clausthalite (PbSe), at 4 GPa by PBE => cell volume per atom 27.9 Å^3/atom [observed: PbSe (Fm-3m) at ambient pressure: volume 28.67 Å³/atom (298 K, diffraction)]